{"formula": "MgBiSbF₁₂", "sg": "P1, triclinic", "case": "ε_biax = -1.5% in the (001) plane", "xc": "rVV10", "remark": "without LO-TO splitting", "highest zone-center phonon frequency [cm⁻¹]": 639}
{"formula": "MnFeGaO4", "sg": "Imma", "case": "at 300 K", "xc": "r2SCAN+U", "frequency below which heat is carried in 100 nm grains (50%) [cm-1]": 90, "frequency below which heat is carried in 100 nm grains (90%) [cm-1]": 246}
{"formula": "NdGaO3", "sg": "Pnma", "case": "at 300 K", "observed": "thermal conductivity 6.8 W/(m K) (295 K, dc heated bar)", "xc": "r²SCAN", "lattice thermal conductivity (a) [W/(m K)]": 5.4, "lattice thermal conductivity (b) [W/(m K)]": 6.7, "lattice thermal conductivity (c) [W/(m K)]": 7.1}
{"formula": "orthorhombic GeSe(001) grown on orthorhombic Rb₂S₃(100)", "xc": "r2SCAN+rVV10", "work of separation [J/m²]": 0.34, "shortest distance across [Å]": 2.52, "interface dipole [eV]": 0.18}
{"formula": "Sc4MnRu5", "sg": "P4/mmm", "xc": "r²SCAN", "log moment slope with log volume": 0.98, "hydrostatic bulk modulus [GPa]": 157}
{"formula": "TiTa₂VCr₅", "sg": "P3̄m1, trigonal", "case": "compare: elements", "xc": "RPBE", "volume in RPBE [Å³ per atom]": 14.22, "formation energy in RPBE [eV per atom]": -0.133}
{"formula": "Zr2NiAs2", "sg": "P63/mmc", "xc": "r²SCAN", "elastic constant (C11) [GPa]": 261, "elastic constant (C12) [GPa]": 117, "elastic constant (C13) [GPa]": 107, "elastic constant (C33) [GPa]": 173, "elastic constant (C44) [GPa]": 93.2}
{"formula": "AgAsO₃", "sg": "R3̄, rhombohedral", "xc": "r2SCAN + SOC", "remark": "The undoped crystal's own electrons and holes change the coefficient by 10 μV/K or more up to 10¹⁹ per cm³ at 900 K, and the second set's often at heavier doping and lower temperature too. Those values hang on the gap, and on giving electrons and holes the same relaxation time. r2SCAN usually makes a gap too narrow. HSE06 gives these bands a gap of 2.17 eV", "undoped conductivity over relaxation time (a, 600 K) [×10¹⁸ per Ω m s]": 0.00092, "undoped conductivity over relaxation time (a, 900 K) [×10¹⁸ per Ω m s]": 0.038, "undoped conductivity over relaxation time (c, 600 K) [×10¹⁸ per Ω m s]": 0.0011, "undoped conductivity over relaxation time (c, 900 K) [×10¹⁸ per Ω m s]": 0.044}
{"formula": "Ta₂Mo₅", "sg": "I4/mmm, tetragonal", "case": "(101) surface plane, 9.4 Å thick film", "xc": "PBEsol", "computed band gap [eV]": 0.0}
{"formula": "MnCoGe", "sg": "Pnma, orthorhombic", "case": "dilute Hf solute", "xc": "r²SCAN", "remark": "it replaces Mn", "heat of solution at saturation [eV]": 0.50, "change of volume [Å³ per solute atom]": 8.4, "solute moment [μB]": -0.1}
{"formula": "CuRuF₇", "sg": "Imma, orthorhombic", "xc": "r2SCAN+U", "electrons per atom (filled shells, Cu 3d)": 9.1, "band centre from the valence band top (filled shells, Cu 3d) [eV]": -2.93, "electrons per atom (filled shells, Ru 4d)": 5.2, "band centre from the valence band top (filled shells, Ru 4d) [eV]": -4.24, "electrons per atom (filled shells, F 2p)": 5.5, "band centre from the valence band top (filled shells, F 2p) [eV]": -3.12}
{"formula": "Sc₂NiPd", "sg": "P4/mmm, tetragonal", "xc": "r²SCAN", "absorption of a small sphere in water (400 to 700 nm) [μm²/μm³]": 25, "absorption of a small sphere in water (700 to 1350 nm) [μm²/μm³]": 8.4}
{"formula": "MgHgSe₂", "sg": "P4̄m2, tetragonal", "case": "vacant selenium site (Va_Se), defect formation energy minimized over growth conditions", "xc": "r2SCAN+rVV10 with HSE06 band edges", "formation energy with Fermi level in mid gap [eV]": 1.66}
{"formula": "In₂ZrBr₂Cl₄", "sg": "C2/m, monoclinic", "xc": "r2SCAN+rVV10", "mean electron effective mass [electron masses]": 2.20}
{"formula": "La₃AgGeS₇", "sg": "P6₃, hexagonal", "case": "electrons", "xc": "HSE06 + SOC", "Seebeck coefficient at 900 K (doping 1e+18 per cm³) [μV/K]": -651, "Seebeck coefficient at 900 K (doping 1e+19 per cm³) [μV/K]": -453, "Seebeck coefficient at 900 K (doping 1e+20 per cm³) [μV/K]": -255, "Seebeck coefficient at 900 K (doping 1e+21 per cm³) [μV/K]": -77}
{"formula": "cubic CaO(100)/orthorhombic GeAsSe(001) interface", "xc": "r2SCAN+rVV10 with HSE06 band edges", "valence offset (film less substrate) [eV]": 0.351, "conduction offset (film less substrate) [eV]": 3.39}
{"formula": "Y₂TiVO₆", "sg": "P2₁/c, monoclinic", "case": "(010) surface plane, outermost layer O, subsurface O and Y", "xc": "r2SCAN+U", "tensile surface stress averaged over directions [N/m]": 0.4}
{"formula": "FeAuSb4", "sg": "P2/m", "xc": "PBEsol", "volume [Å³ per atom]": 22}
{"formula": "Ir₂ZrIn", "sg": "I4/mmm, tetragonal", "xc": "r²SCAN", "resistivity at 300 K (a) [μΩ cm]": 40, "resistivity at 300 K (c) [μΩ cm]": 3.5}
{"formula": "WTeSe", "sg": "P3̄m1, trigonal", "xc": "r2SCAN+rVV10", "electron mass (in the ab plane) [m_e]": 0.31}
{"formula": "Zr2IrAl3", "sg": "P63/mmc", "xc": "r²SCAN", "nearest neighbours (Ir–Al) [Å]": 2.60, "nearest neighbours (Zr–Al) [Å]": 3.04}
{"formula": "Ca₁₂AgZn₆", "sg": "Im3̄, cubic", "xc": "r²SCAN", "elastic constant (C11) [GPa]": 37.5, "elastic constant (C12) [GPa]": 19.0, "elastic constant (C44) [GPa]": 11.0}
{"formula": "Sc₂CuAl₃", "sg": "P3m1, trigonal", "xc": "HSE06", "computed band gap [eV]": 0.0}
{"formula": "AsTeCl", "sg": "P3m1", "case": "at 300 K", "xc": "r2SCAN+rVV10", "lattice thermal conductivity within one 100 nm grain (a) [W/(m K)]": 2.8, "lattice thermal conductivity within one 100 nm grain (b) [W/(m K)]": 2.8, "lattice thermal conductivity within one 100 nm grain (c) [W/(m K)]": 0.65}